{"formula": "intermetallic CaYRh4", "sg": "F-43m", "xc": "PBEsol+DMFT", "Sommerfeld constant [mJ/(mol K²)]": 12.300}
{"formula": "gallium nitride (GaN)", "sg": "P4_2/mnm", "xc": "DFT (PBEsol)", "frequency of the lowest Γ-point optical mode (negative values denote imaginary frequencies) [cm-1]": 76.68, "mean coefficient of linear thermal expansion at T = 300 K [10⁻⁶/K]": 3.742, "macroscopic Grüneisen parameter at 300 K": 0.782, "C_p at 300 K [J/(mol K)]": 35.90, "S_298.15 [J/(mol K)]": 33.70, "experiment": "GaN (P63mc): heat capacity = 35.4 J/(mol K) (single crystal, 298 K, DSC), standard entropy = 36.4 J/(mol K) (at 298 K, by low-temperature heat-capacity calorimetry); GaN (hexagonal, P63mc): linear thermal expansion coefficient = 5.59 10⁻⁶/K"}
{"formula": "intermetallic RhIr5", "sg": "Cmmm", "xc": "r2SCAN meta-GGA", "energy above the convex hull [meV per atom]": 1, "atomization energy per atom [eV atom⁻¹]": 6.86, "DOS at E_F [per eV per atom]": 0.89, "band-structure Sommerfeld coefficient γ_band [mJ/(mol K²)]": 12.54, "mass density [g cm⁻³]": 20.86, "DFT+SOC formation energy [eV atom⁻¹]": -0.022}
{"formula": "barium palladium antimonide Ba2Pd2Sb", "sg": "C2/c", "xc": "r2SCAN+rVV10", "energy above the convex hull [meV per atom]": 83, "atomization energy per atom [eV atom⁻¹]": 4.08, "DOS at E_F [per eV per atom]": 0.53, "band-structure Sommerfeld coefficient γ_band [mJ/(mol K²)]": 6.20, "mass density [g cm⁻³]": 7.47, "DFT+SOC formation energy [eV atom⁻¹]": -0.847}